Simulation summary

| Crystal | Symmetry | System | Functional | Remark | Result | experimental value |
|---|---|---|---|---|---|---|
| Ra$_3$Y$_2$Cu$_2$PtO$_{10}$ | C2/m | - | r²SCAN | - | E$_{hull}$ 0.0 meV atom⁻¹; cohesive energy 5.37 eV/atom; density ρ 8.27 g/cm^3; formation enthalpy with spin-orbit coupling -2.346 eV/atom | - |
| Na$_2$Mo$_2$O$_7$ | Cmce | - | r²SCAN | - | G-modulus 27 GPa; Young's modulus (Y) 68 GPa | - |
| Al$_7$C | R$\bar{3}$m | - | r²SCAN | - | density ρ 2.79 g/cm^3; formation energy ΔE$_{cp}$ relative to the most competing phases 135 meV atom⁻¹; cohesive energy 4.02 eV/atom; N(E$_F$) 0.32 per eV per atom | - |
| AgCuGa$_2$Se$_4$ | I$\bar{4}$ | - | DD-r2SCANH with spin-orbit coupling | - | calculated bandgap energy 1.2 eV | - |
| monazite-type EuPO$_4$ | - | - | r²SCAN | - | K/G 1.96; P-wave velocity V$_P$ 5.84 km/s; S-wave velocity V$_S$ 3.22 km/s; average sound speed v$_{avg}$ 3.59 km/s; Debye temperature (Θ$_D$) 468 K; lower limit of lattice thermal conductivity 1.3 W m-1 K-1 | - |
| amorphous Ge10Se76S14 | - | - | r2SCAN with HSE06's shift | a learned potential made the glass | n (λ = 1550 nm) 2.474 | - |
| LiZn$_2$CoMn$_2$O$_8$ | C222$_1$ | - | r2SCAN+U | - | formation enthalpy -1.8 eV/atom | - |
| ZnGeN$_2$ | P2$_1$/c | - | r²SCAN | without LO-TO splitting | highest optical phonon frequency at Γ 787 cm-1 | ZnGeN2 (Pna21): highest zone-centre phonon 785.9 cm⁻¹ (single crystal, polarized micro-Raman) |
| SrAuF$_4$ | I4/mcm | - | r²SCAN | - | Au-projected spin moment magnitude from a calculation with spin-orbit coupling 0.56 μ_B | - |
| P42/nmc HfO2(001) on P-4m2 Si3Ge(110) [diamond structure (100)] | - | - | r2SCAN+rVV10 with HSE06 band edges | - | valence-band edge of HfO$_2$ above that of Si$_3$Ge -4.61 eV; conduction-band edge of HfO$_2$ above that of Si$_3$Ge 0.87 eV | - |
| YMoN3 | C2/c | - | r²SCAN | - | d$_{NN}$(Mo–N) 1.76 angstrom; d$_{NN}$(Y–N) 2.29 angstrom | - |
| Rb$_2$CdZn$_2$O$_4$ | C2/m | - | r²SCAN | - | V$_{zz}$(Zn) 6.62 ×10²¹ V/m²; quadrupole asymmetry parameter for zinc 0.29; absolute value of eQV_zz/h at the zinc nucleus 19.5 MHz; highest nuclear quadrupole resonance frequency of zinc 5.76 MHz | - |
| AgInBr$_4$ | P$\bar{4}$2c | - | r2SCAN+SOC | - | spin-splitting energy ΔE (VB) 0.00 meV; k-linear spin-splitting coefficient of the valence band 0.06 eV Å; spin-splitting energy ΔE (CB) 0.00 meV | - |
| SnS$_2$ | R$\bar{3}$m | tin vacancy, 6c position, (x, y, z) = (0, 0, 0.44), growth chemical potentials minimizing the defect's E$_{form}$ | r2SCAN+rVV10 with HSE06 band edges | - | charge-state -4 formation energy (E$_F$ at the VB maximum) 10.42 eV | - |
| ZrRuSn | P4/nmm | - | r²SCAN | - | color coordinate L* 75; redness (a*) -6; yellowness (b*) 1; chroma in the CIE L*a*b* colour space 6 | - |
| C$_6$H$_4$F$_2$O | P2$_1$2$_1$2$_1$ | - | r2SCAN+rVV10 | - | F 2p electron count per atom (filled states) 5.3; normalized first moment of the occupied F 2p projected density of states about the VBM -5.91 eV | - |